First-principles data

strontium metavanadate (C2/c, no. 15) by r2SCAN => electron Frohlich coupling 6.37, hole Frohlich coupling 9.35, mean longitudinal polar phonon 55 meV
α-alumina, nearest-neighbor H_{i}–V_{Al} pair by HSE06 (remark: the host may rearrange around v_Al–H_i(-4); v_Al–H_i(-4) may not be converged) => transition level above valence band (-2/-4) 7.22 eV, transition level below conduction band (-2/-4) 0.89 eV
AgPSe4 (P-1) by r2SCAN+rVV10 => elastic constant (C11) 29.3 GPa, elastic constant (C12) 12.4 GPa, elastic constant (C13) 14.6 GPa, elastic constant (C22) 24.6 GPa, elastic constant (C23) 14.1 GPa, elastic constant (C33) 24.6 GPa
Ba3 Bi3 In8 (Immm, no. 71) by r2SCAN+rVV10 => absorption of a small sphere in water (400 to 700 nm) 15 μm²/μm³, absorption of a small sphere in water (700 to 1350 nm) 3.9 μm²/μm³
Yb(SeO3)F (P21/c) by HSE06 => computed least direct gap 4.01 eV
Ga2 Se4 Te1 (I4/m, no. 87) by r2SCAN+rVV10 => gap slope with pressure 7.3 meV/GPa, computed gap slope with log volume -0.19 eV, computed least direct gap slope with log volume 2.03 eV, hydrostatic bulk modulus 25.8 GPa
As3 Ca2 Ge2 P1 (C2, no. 5) by r2SCANh (remark: without LO-TO splitting) => highest zone-center phonon frequency 392 cm-1
barium tetragermanate (P321, no. 150) by PBEsol => lowest optical phonon at the zone centre (negative if imaginary) 49.32 cm⁻¹, mean electronic relative permittivity 3.541, long-wavelength refractive index (mean over directions) 1.882, birefringence (extraordinary less ordinary index) -0.020; vs experimental value: refractive index 1.797 (at 589 nm, in the basal plane, polarizing microscope)